* monoclinic CdZn4Se2Te3 (C2/m, monoclinic), at 1.5 GPa: PET-OMat-S (machine-learned potential) volume 23.0 Å³ per atom
* orthorhombic Ta7Nb5 (Cmmm, orthorhombic): r2SCAN meta-GGA nearest neighbours (Nb–Nb) 2.84 Å, nearest neighbours (Ta–Nb) 2.85 Å, nearest neighbours (Ta–Ta) 2.86 Å
* monoclinic Mg2HfPd8 (C2/m, monoclinic): r2SCAN meta-GGA energy of formation -0.61 eV per atom
* orthorhombic Na5Br4Cl (Immm, orthorhombic): r2SCAN+rVV10 shifted to the HSE06 gap onset of direct absorption at 1 per μm 5.62 eV, calculated onset above band gap 0.09 eV, onset of direct absorption at 10 per μm 6.41 eV, direct absorption at 589 nm 0.00 per μm, efficiency of an ideal solar cell 0.5 μm thick by direct absorption 0.0 %
* tetragonal NpCuPO (P4/nmm, tetragonal): BLYP+U net moment 0.82 μB per atom
* Sc6RhBi2 (P-62m): r2SCAN meta-GGA shear modulus 40.2 GPa, Young's modulus 102 GPa, Poisson ratio 0.27, density 6.27 g/cm³, hydrostatic bulk modulus 74.2 GPa, universal anisotropy index 0.13
* MgNi4Zn (F-43m): r2SCAN meta-GGA (remark: metallic, and in good metals electrons carry most of the heat) bulk over shear modulus 2.32, longitudinal sound speed 5.78 km/s, transverse sound speed 3.02 km/s, mean sound speed 3.38 km/s, Debye temperature 437 K, minimum lattice thermal conductivity 1.2 W/(m K)
* orthorhombic Cs2PdCl2F2 (Cmmm, orthorhombic): r2SCAN+rVV10 mean Bader charge (Cs) 0.89 e, mean Bader charge (Pd) 0.83 e, mean Bader charge (Cl) -0.59 e, mean Bader charge (F) -0.72 e
* monoclinic Ca3YTiNb3O12 (Pc, monoclinic): r2SCAN meta-GGA shear modulus 74 GPa, Young's modulus 196 GPa
* monoclinic BiNiF5 (C2/c, monoclinic): r2SCAN+U energy of formation -2.42 eV per atom
* hexagonal Y3CuGa2Al3 (P-62m, hexagonal): HSE06 hybrid DFT calculated band gap 0.00 eV
* triclinic Sr16Bi7PdSc7HfO48 (P-1, triclinic): r2SCANh calculated band gap with spin-orbit coupling 2.45 eV, density 6.46 g/cm³, energy above competing phases 12 meV/atom
* orthorhombic CaY2TiO6 (Cmcm, orthorhombic): r2SCAN meta-GGA calculated least direct gap 2.65 eV
* B2 LaAg: r2SCAN0 volume 28.2 Å³ per atom [expt.: volume 26.58 Å³/atom (diffraction)]
* hexagonal Zr4AuInN2 (P-6m2, hexagonal): DFT (PBEsol) energy of formation -1.21 eV per atom
* CuIn3Se5 (P1): r2SCAN+rVV10 bulk over shear modulus 2.04, longitudinal sound speed 3.37 km/s, transverse sound speed 1.83 km/s, mean sound speed 2.04 km/s, Debye temperature 204 K, minimum lattice thermal conductivity 0.44 W/(m K)